First-principles data

Calculations on MnRhIr6 in Fmmm with MACE-MPA-0 (machine-learned potential) (remark: without LO-TO splitting) yield a maximum zone-center phonon frequency (no LO-TO splitting) of 208 1/cm. With PET-OMAD-S (machine-learned potential), we obtain for ordered CdS0.5Te0.5 in #31 (at 0.5 gigapascals) (remark: without LO-TO splitting) a maximum zone-center phonon frequency (no LO-TO splitting) of 274 1/cm. With PET-MAD-S 1.6 (machine-learned potential), we obtain for Zn2Sn2As3Sb in #5 (remark: without LO-TO splitting) a maximum zone-center phonon frequency (no LO-TO splitting) of 234 1/cm. Calculations on Pt7Al in #225 with SG4 (remark: without LO-TO splitting) yield a maximum zone-center phonon frequency (no LO-TO splitting) of 216 1/cm. With r2SCAN, we obtain for SiSn in Pmma (remark: without LO-TO splitting) a maximum zone-center phonon frequency (no LO-TO splitting) of 406 1/cm. With HSE06, we obtain for InP in P63/mmc (at 2 GPa) (remark: without LO-TO splitting) a maximum zone-center phonon frequency (no LO-TO splitting) of 277 1/cm. Experimentally, InP (zinc blende (B3), F-43m) at ambient pressure has a highest zone-centre phonon of 306.9 cm⁻¹ (confocal micro-Raman). Calculations on CsSiS3 in P-1 (on the lattice of CsSiSe3) with PET-OMat-S+D3(BJ) (machine-learned potential) (remark: without LO-TO splitting) yield a maximum zone-center phonon frequency (no LO-TO splitting) of 642 1/cm. With PET-OMat-S (machine-learned potential), we obtain for Co4Ni in Immm (+2.4% biaxial strain in the (100) plane) (remark: without LO-TO splitting) a maximum zone-center phonon frequency (no LO-TO splitting) of 220 1/cm. With r2SCAN, we obtain for Sr2Ru3O10 in #2 (remark: has imaginary modes; without LO-TO splitting) a maximum zone-center phonon frequency (no LO-TO splitting) of 740 1/cm. Calculations on BaTi2(P2O7)2 in #15 with r²SCAN+U (remark: without LO-TO splitting) yield a maximum zone-center phonon frequency (no LO-TO splitting) of 1242 1/cm. Calculations on Na3SiO3(OH)·H2O in #14 with r2SCAN (remark: without LO-TO splitting) yield a maximum zone-center phonon frequency (no LO-TO splitting) of 3156 1/cm. Calculations on tetragonal Mn3Ga (+2% strain along the [001] axis, no transverse cell relaxation) with PBEsol (remark: without LO-TO splitting) yield a maximum zone-center phonon frequency (no LO-TO splitting) of 265 1/cm. Calculations on YGaO2S in #99 with PBEsol (remark: without LO-TO splitting) yield a maximum zone-center phonon frequency (no LO-TO splitting) of 556 1/cm. Calculations on LaPdPt4 in #65 with HSE06 (remark: without LO-TO splitting) yield a maximum zone-center phonon frequency (no LO-TO splitting) of 242 1/cm. With r²SCAN+U, we obtain for Cu2NiSnO4 in #10 (remark: without LO-TO splitting) a maximum zone-center phonon frequency (no LO-TO splitting) of 697 1/cm. Calculations on RuTi3CN in Amm2 with PET-MAD-S 1.6 (machine-learned potential) (remark: without LO-TO splitting) yield a maximum zone-center phonon frequency (no LO-TO splitting) of 721 1/cm.